First-principles data

RbCaIBr₂ in P4mm, no. 99
functional: r2SCAN+rVV10
shortest Ca–Br bond length: 2.82 angstrom
shortest Ca–I bond length: 3.07 angstrom
shortest Rb–Br bond length: 3.66 angstrom

Pd₄Zn₃In₂ in C2/m, no. 12
functional: r²SCAN
Pd 4d projected DOS at the Fermi level (states/eV per Pd atom): 0.18
Zn 3d projected DOS at the Fermi level (states/eV per Zn atom): 0.007
In 5s projected DOS at the Fermi level (states/eV per In atom): 0.067
In 5p projected DOS at the Fermi level (states/eV per In atom): 0.44

Ru₂MnGa in P4/mmm, no. 123
functional: r²SCAN
unscreened Drude plasma energy: 4.35 eV
smallest eigenvalue of the unscreened plasma frequency tensor: 1.61 eV
lowest plasmon excitation energy: 20.04 eV
plasmonic FOM (−Re ε/Im ε) at 633 nm: 0.05
solar-weighted absorptance of an optically thick sample: 39 %
visible light transmission (VLT) through a 10 nm film: 17 %

MgTaPt₂ in Pmm2, no. 25
functional: r²SCAN
C_abs/V of a small sphere in water (400–700 nm): 18 μm²/μm³
C_abs/V of a small sphere in water (700–1350 nm): 5.5 μm²/μm³

C13H12N2O2 in Cc
functional: r2SCAN+rVV10 shifted to the HSE06 gap
zero-frequency electronic refractive index: 1.78
high-frequency dielectric constant ε∞: 3.16
refractive index at 589 nm: 1.84
double refraction at long wavelengths: 0.157
birefringence value (Δn) at λ = 589 nm: 0.195
νd: 17

Mg₂CdZnO₄ in Cm, no. 8
functional: HSE06
calculated smallest direct gap: 2.964 eV

strontium cobalt vanadate in I4₁cd, no. 110, absolute temperature 600 K
functional: r2SCAN+U
intragranular κ_lat along the a axis (grain size 100 nm): 1.2 W m-1 K-1
κL ∥ b (within one 100 nm grain): 1.2 W m-1 K-1
lattice thermal conductivity κL of an individual 100 nm crystallite along the c axis: 1.4 W m-1 K-1

AgPb2MnCl8 in P2/m
functional: HSE06
calculated electronic band gap: 0.0 eV

Ti₅Si₂Sb₂ in Cmce, no. 64
functional: r²SCAN
C_abs/V of a small sphere in water (400–700 nm): 14 μm²/μm³
C_abs/V of a small sphere in water (700–1350 nm): 6.2 μm²/μm³

film of hexagonal Mg₃BN₃ (101̄2) on orthorhombic GeS (100)
functional: r2SCAN+rVV10
shortest film–substrate distance: 1.91 angstrom

K4P3 in Cmcm
functional: r2SCAN+SOC
remark: The undoped crystal's own electrons and holes change the coefficient by 10 μV/K or more up to 10²¹ per cm³ at 300 K, up to 10²¹ at 600 K and up to 10²¹ at 900 K, and the second set's often at heavier doping and lower temperature too. Those values, of which some even have their sign reversed, hang on the overlap, and on giving electrons and holes the same relaxation time. r2SCAN can close a real gap. HSE06 gives these bands no gap
intrinsic conductivity per unit relaxation time (σ/τ) at T = 300 K: 39 ×10¹⁸ per Ω m s
intrinsic conductivity per unit relaxation time (σ/τ) at T = 600 K: 38 ×10¹⁸ per Ω m s
intrinsic conductivity per unit relaxation time (σ/τ) at T = 900 K: 38 ×10¹⁸ per Ω m s

CuZn2Al in Pmmn
functional: r²SCAN
C_abs/V of a small sphere in water (400–700 nm): 6.0 μm²/μm³
C_abs/V of a small sphere in water (700–1350 nm): 3.4 μm²/μm³

Ag₂CuSbSe₄ in I4̄2m, no. 121, (1 0 0) face, 11.5 Å thick layer
functional: r²SCAN
remark: doubtful
work function: 5.1 eV

B-tantalum pentoxide, (0 0 1) face, 5.4 Å thick layer
functional: PBEsol
E_vac − E_CBM: 4.9 eV
expt.: Ta2O5 (phase not stated): surface electron affinity 3.3 eV

iron platinum in Pmma, no. 51
functional: r²SCAN
atomic volume: 14 A^3/atom
expt.: FePt (P4/mmm): volume 13.70 Å³/atom (diffraction)

C₆H₄N₂O₆ in P2₁/c, no. 14
functional: r2SCAN+rVV10
VB1–VB2 splitting: 0.00 eV

Cu₃Zn₂AsO₆ in R3̄c, no. 167
functional: r²SCAN
K0: 155 GPa

CsLi₁₄TaSb₄S₂₀ in P2₁, no. 4
functional: r2SCAN+rVV10
atomic volume: 23 A^3/atom

RbCoRhS3 in P21/m
functional: r2SCAN shifted to the HSE06 gap
calculated onset energy in excess of the band gap Eg: 0.09 eV
lowest photon energy with direct absorption coefficient α_dir ≥ 10 μm⁻¹: 2.28 eV
direct optical absorption coefficient α at λ = 589 nm: 0.00 per μm
ideal solar conversion efficiency of a 0.5 micron thick PV cell without phonon-assisted absorption: 16.7 %

La2HfN2Te2 in I4/mmm
functional: r²SCAN
K0: 60 GPa

C₃H₃F₃NNaO₃S in Pnma, no. 62
functional: r2SCAN+rVV10
E_exf: 9.3 meV/Å²
energy of exfoliation: 11 meV atom⁻¹
monolayer ionization energy: 6.66 eV
E_vac − E_CBM (monolayer): 0.34 eV

Sr₃Pt₂ in R3̄, no. 148, (112̄0) face
functional: r2SCAN+rVV10
surface energy per unit area: 0.8 J/m^2

AgNiSe₂ in R3̄m, no. 166
functional: r²SCAN
hyperbolic bandwidth: 0.00 eV
mean imaginary dielectric constant ε₂ due to interband transitions at wavelengths of 800 to 2500 nm: 23

SrCa₄Se₃ in I4mm, no. 107
functional: PBEsol
crystal density: 3.24 g/cc
energy above the convex hull of competing phases: 67 meV atom⁻¹
DOS at the Fermi level: 0.49 per eV per atom